Computed values

- ordered HgS0.25Se0.75 [R-3m, rhombohedral]: DFT-r2SCAN (remark: without LO-TO splitting) highest optical phonon frequency at Γ 184 cm-1
- RuO4 (ruthenium tetroxide) [I-42m, tetragonal], under 1.5 GPa pressure: r²SCAN+D3(BJ) (remark: without LO-TO splitting) highest optical phonon frequency at Γ 968 cm-1
- MgLaAuP2 [P3m1, trigonal]: PET-OMAD-S (machine-learned potential) (remark: without LO-TO splitting) highest optical phonon frequency at Γ 329 cm-1
- CsMgSb [P4/nmm]: r²SCAN+rVV10 (remark: without LO-TO splitting) highest optical phonon frequency at Γ 259 cm-1
- Ba3Y4O9 [R-3, rhombohedral], cell parameters taken from Ba3In4O9: DFT-r2SCAN (remark: without LO-TO splitting) highest optical phonon frequency at Γ 786 cm-1
- TaRuAl [Cmcm, orthorhombic]: DFT-PBEsol (remark: without LO-TO splitting) highest optical phonon frequency at Γ 480 cm-1
- HgSnAs2 [I-42d, tetragonal]: DFT (LDA) (remark: without LO-TO splitting) highest optical phonon frequency at Γ 225 cm-1
- zinc-blende GaAs [F-43m]: bond-order (force field) (remark: without LO-TO splitting) highest optical phonon frequency at Γ 305 cm-1 [measured: highest zone-centre phonon 267.5 cm⁻¹ (zone-centre TO phonon)]